Sb2MnBa (D023, I4/mmm, Z = 4) | measured | volume of the conventional unit cell 499.5 Å³
Si4Ag10O13 (P-1, Z = 2, diffraction) | measured | volume of the conventional unit cell 733.3 Å³
CoSi (P213, 8 atoms per cell, single crystal, X-ray diffraction) | measured | volume of the conventional unit cell 87.12 Å³
Cd12Ge17B8O58 (P-4, Z = 1, 293 K, diffraction) | measured | volume of the conventional unit cell 1047 Å³
Sr3Ge2B6O16 (P-1, Z = 1, 293 K, diffraction) | measured | volume of the conventional unit cell 293.6 Å³
LuPO4 (I41/amd, Z = 4, diffraction) | measured | volume of the conventional unit cell 273.6 Å³
C3H3O5N5 (P21/c, Z = 4, 298 K, diffraction) | measured | volume of the conventional unit cell 731.7 Å³
La2NiO4 (P42/ncm, Z = 4, diffraction) | measured | volume of the conventional unit cell 378.2 Å³
CaZnH12C6O12 (C2/c, 128 atoms per cell, 292 K, diffraction) | measured | volume of the conventional unit cell 1205 Å³
BaCo2Al9 (P6/mmm, Z = 1, powder XRD) | measured | volume of the conventional unit cell 215.5 Å³
HoSi2Ni2 (I4/mmm, Z = 2, diffraction) | measured | volume of the conventional unit cell 147.7 Å³
NpPd3 (Pm-3m, Z = 1, diffraction) | measured | volume of the conventional unit cell 67.37 Å³
NiSe (NiAs type, P63/mmc, Z = 2) | measured | volume of the conventional unit cell 62.2 Å³
SrB4O7 (Pmn21, Z = 2, diffraction) | measured | volume of the conventional unit cell 200.8 Å³
V (Im-3m, 2 atoms per cell, diffraction) | measured | volume of the conventional unit cell 27.43 Å³
V2O3 (C2/c, 20 atoms per cell, diffraction) | measured | volume of the conventional unit cell 200.3 Å³